Compound	Space group	Case	expt.	Functional	Remark	Result
VSi2	Fddd	-0.5% isotropic strain within the (100) plane	-	SevenNet-l3i5 (machine-learned potential)	-	lowest zone-centre optic mode frequency (negative when imaginary) 158.3 1/cm
SrSiO3	Pm-3m	-	SrSiO3 (C2/c): volume = 14.92 Å³/atom (293 K, diffraction)	GAM	-	volume 10.2 A^3/atom
BaCaZn10	Pmmm	-	-	r²SCAN	-	g(EF) 0.34 per eV per atom
LiIrTe2	P-3m1	sheared by +2.25% between the [11-20] and [1-100] axes	-	BEEF-vdW	doubtful: the differences between the cells may be largely numerical noise or rounding; without LO-TO splitting	maximum zone-center phonon frequency (no LO-TO splitting) 310 1/cm
cubic Laves phase PrPt2(110) on cubic GaAs(110)	-	-	-	r2SCAN+rVV10	-	minimum distance across the interface d_min 2.41 Å; interface dipole potential -0.539 eV
TlPF6	R-3m	+1.6% (0001) biaxial strain, out-of-plane dimension fixed	-	GGA-PBEsol	doubtful: two programs disagree under PBEsol	birefringence (ne − no) 0.046
spinel ZnCr2S4	-	-	-	r²SCAN	without LO-TO splitting	maximum zone-center phonon frequency (no LO-TO splitting) 386 1/cm
BaZn3Sn4O12	Im-3	V_Zn defect, in the growth regime where the defect forms most readily	-	r2SCAN with HSE06 band edges	-	defect formation energy at the valence band maximum (q = +2) 2.37 eV; defect formation energy at the valence band maximum (q = -1) 5.52 eV; defect formation energy at the valence band maximum (q = -2) 6.79 eV
HoBiI6	C2	-	-	r2SCAN+rVV10	-	effective mass mn* for electrons 4° away from [101] 0.58 m_0; conduction-band effective mass along b 2.8 m_0; effective mass mn* for electrons 3° away from [10−1] 3.1 m_0
ZrSi2O6	C2/c	-	-	r²SCAN	-	bulk modulus B0 100 GPa
KCd2AcF8	I-4m2	-	-	r²SCAN	-	hole effective mass mh* in the (001) plane 4.9 m_0; hole mass parallel to the c-axis 5.5 m_0
La2PdPtGa2N2	P21/m	periodic 2/2 multilayer	-	r²SCAN	-	electronic DOS in a window of about ±0.4 eV centered on the Fermi energy 0.317 states/eV per atom
Li8GeO6	P63cm	-	-	r²SCAN	-	dominant Raman mode frequency 766 1/cm; percentage of the total Raman spectral area in the strongest line 40; scattering efficiency of the strongest Raman line 53 ×10⁻⁹ per cm per sr; Raman efficiency (total) 130 ×10⁻⁹ per cm per sr; average electronic dielectric constant 2.76
GaAl3Sb4	P-43m	Sb on Ga's site	-	r2SCAN+rVV10 with HSE06 band edges	further charges may be stable	ZPL (e⁻ capture at q = +2) 0.74 eV; reorganization energy for electron capture by the q = +2 defect 0.09 eV; vertical emission energy for radiative electron capture by the +2 state 0.65 eV; PL FWHM (300 K, electron capture, initial charge +2) 0.16 eV
CoP on a ZnO(0001) substrate	-	-	-	r2SCAN with HSE06 band edges	this method failed its lab check	Schottky barrier to the conduction band 0.24 eV; Schottky barrier to the valence band 2.26 eV
Sc2InS(10-14) surface	R-3m	-	-	r²SCAN	-	E_vac − EF 3.41 eV
CsEr6CI12	R-3	temperature: 300 K	-	r2SCAN+rVV10	-	median mean free path (MFP) of heat-conducting phonons 22 nm; median heat-carrier speed 1.4 km/s; median lifetime of the phonons responsible for heat conduction 14 ps
MgCdS2	P-4m2	holes	-	r2SCAN+SOC	-	peak τ-scaled power factor σS²/τ at 300 K 18 ×10¹⁰ W/(m K² s); peak τ-scaled power factor σS²/τ at 600 K 54 ×10¹⁰ W/(m K² s); peak τ-scaled power factor σS²/τ at 900 K 84 ×10¹⁰ W/(m K² s)
PbLa2Te4	I-42d	-	-	r2SCAN's bands fitted to HSE06's (with spin-orbit coupling)	-	electronic band gap used (HSE06 hybrid functional, spin-orbit effects included) 1.29 eV
Rb2MnO4	Pnma	-	-	r2SCAN+U	-	E_form -1.69 eV atom⁻¹
NaCl-type RbI	-	-	bulk modulus = 11.1 GPa	BEEF-vdW	-	bulk modulus B0 10 GPa
Mg3Ta2O8	R-3m	-	-	r²SCAN	-	elastic shear modulus 62 GPa; tensile modulus 160 GPa
U2VS6	P21/c	-	-	r²SCAN	-	g(EF) 0.48 per eV per atom
CaScPt2Zn	I-4m2	-	-	r²SCAN	-	resistivity–mean free path product along the worst axis 20.8 ×10⁻¹⁶ Ω m²